Calculated properties

Ca2InBiN in P4/mmm; r²SCAN; real dielectric function ε1(633 nm): 10; absorptive part ε2 of the complex permittivity for 633 nm light: 24
CuIr3Hf4 in I4/mmm, tetragonal; r²SCAN; magnitude of e²qQ/h at the Cu site: 10.3 MHz; highest ν_NQR(Cu): 5.17 MHz
non-crystalline (Lu2O3)0.5(Ta2O5)0.5; r2SCAN+rVV10 (remark: a learned potential made the glass); material density: 8.58 g/cm^3
MnTe in P42/mnm; GGA-PBEsol (remark: not the ground state; without LO-TO splitting); top zone-centre optical mode: 199 1/cm [lab value: MnTe (F-43m): highest zone-centre phonon = 190 cm⁻¹ (film, 17 K, Raman scattering)]